DFT results

We ran r²SCAN on α-GeTe [R3m, no. 160] (uniaxially strained by -3% along [1-100]) and found that its unit cell dimension a is 4.102 Å, its cell parameter along the c axis is 11.20 Å, its density ρ is 5.998 g/cm³, its mean nearest-neighbor separation is 2.771 Å, its shortest Ge nearest-neighbour distance is 2.771 Å and its longest Ge–X distance (X = first-shell neighbor) is 3.321 Å. Experimentally, unstrained GeTe (R3m) has a density of 6.14 g/cm³. Experimentally, unstrained GeTe (rhombohedral, R3m) has a = 4.156, c = 10.663 Å.
We ran GGA-PBEsol on kotulskite (PdTe) and found that its unit cell dimension a is 4.160 Å, its cell parameter along the c axis is 5.612 Å, its density ρ is 9.243 g/cm³, its mean nearest-neighbor separation is 2.781 Å, its shortest Te nearest-neighbour distance is 2.781 Å and its longest Te–X distance (X = first-shell neighbor) is 2.781 Å. Experimentally, it has a = 4.13, c = 5.66 Å (NiAs type) and a density of 9.18 g/cm³ (kotulskite, nickeline type).
We ran GGA-PBEsol on zincite (ZnO) and found that its unit cell dimension a is 3.238 Å, its cell parameter along the c axis is 5.226 Å, its density ρ is 5.698 g/cm³, its mean nearest-neighbor separation is 1.973 Å, its shortest O nearest-neighbour distance is 1.973 Å and its longest O–X distance (X = first-shell neighbor) is 1.980 Å. Experiment gives ZnO (P63mc) a = 3.24, c = 5.19 Å and a density of 5.67 g/cm³ (298 K).
When W-site vanadium in TaW2Mo2N5 [P-6m2, no. 187] (substitution level 1/8) is calculated with GGA-PBE, the unit cell dimension a is 2.886 Å, the cell parameter along the c axis is 14.32 Å, the ⟨d⟩ from the doped site to its 6 NNs is 2.159 Å and the relative variation of the volume per atom is -0.785 %.
We ran GGA-PBEsol on marcasite-type FeSe2 [Pnnm] (at 4 GPa) and found that its unit cell dimension a is 4.679 Å, its b-axis length is 5.647 Å, its cell parameter along the c axis is 3.518 Å, its density ρ is 7.638 g/cm³, its mean nearest-neighbor separation is 2.308 Å and its shortest Fe nearest-neighbour distance is 2.308 Å. As measured, FeSe2 (Pnnm) has a = 4.804, b = 5.784, c = 3.586 Å (diffraction, on the paper's own axes). As measured, FeSe2 (ferroselite, Pnnm) at ambient pressure has a density of 7.21 g/cm³.
We ran GGA-PBEsol on ordered In0.5Al0.5P [P-4m2, no. 115] and found that its unit cell dimension a is 4.008 Å, its cell parameter along the c axis is 5.665 Å, its density ρ is 3.718 g/cm³, its mean nearest-neighbor separation is 2.420 Å, its shortest In nearest-neighbour distance is 2.527 Å and its longest In–X distance (X = first-shell neighbor) is 2.527 Å.
When NaBi [P4/mmm] is calculated with GGA-PBEsol, the unit cell dimension a is 3.387 Å, the cell parameter along the c axis is 4.847 Å, the density ρ is 6.927 g/cm³ and the mean nearest-neighbor separation is 3.387 Å. Measurements on NaBi (P4/mmm) find a = 4.9 Å (L1_0, face-centred tetragonal cell) and a density of 6.65 g/cm³ (X-ray).
When TiGeO4 [Pmmm, no. 47] (uniaxially strained by -1% along [100]) is calculated with GGA-PBE, the unit cell dimension a is 2.899 Å, the b-axis length is 6.505 Å, the cell parameter along the c axis is 6.507 Å, the density ρ is 4.993 g/cm³, the mean nearest-neighbor separation is 1.922 Å and the shortest Ge nearest-neighbour distance is 1.903 Å.
When AlBP2 [P-3m1, no. 164] (at 0.5 GPa) is calculated with PBE+D3(BJ), the unit cell dimension a is 3.246 Å, the cell parameter along the c axis is 12.45 Å, the density ρ is 2.916 g/cm³, the mean nearest-neighbor separation is 2.108 Å, the shortest B nearest-neighbour distance is 1.930 Å and the longest B–X distance (X = first-shell neighbor) is 1.930 Å.
When Ga2AlN3 [Immm, no. 71] is calculated with r²SCAN, the unit cell dimension a is 2.945 Å, the b-axis length is 4.164 Å, the cell parameter along the c axis is 8.841 Å, the density ρ is 6.386 g/cm³, the mean nearest-neighbor separation is 2.064 Å and the shortest N nearest-neighbour distance is 2.046 Å.
When T2-MgAl2C2 [P-3m1] is calculated with GGA-PBEsol, the unit cell dimension a is 3.375 Å, the cell parameter along the c axis is 5.772 Å, the density ρ is 2.983 g/cm³, the mean nearest-neighbor separation is 2.101 Å, the shortest C nearest-neighbour distance is 2.003 Å and the longest C–X distance (X = first-shell neighbor) is 2.198 Å. In experiments on it, a = 3.377, c = 5.817 Å (298 K, diffraction).
We ran GGA-PBEsol on alpha-Zr (at 3 GPa) and found that its unit cell dimension a is 3.149 Å, its cell parameter along the c axis is 5.084 Å, its density ρ is 6.938 g/cm³, its mean nearest-neighbor separation is 3.125 Å, its shortest Zr nearest-neighbour distance is 3.125 Å and its longest Zr–X distance (X = first-shell neighbor) is 3.149 Å. Experiment gives Zr (hexagonal, P63/mmc) at ambient pressure a = 3.23, c = 5.13 Å. Experiment gives Zr (α, hcp, P63/mmc) at ambient pressure a density of 6.5 g/cm³ (298 K).